| Element | First ionization energy (kJ/mol) |
|---|---|
| praseodymium (Pr) | 528 |
| neodymium (Nd) | 533 |
| promethium (Pm) | 539 |
| samarium (Sm) | 545 |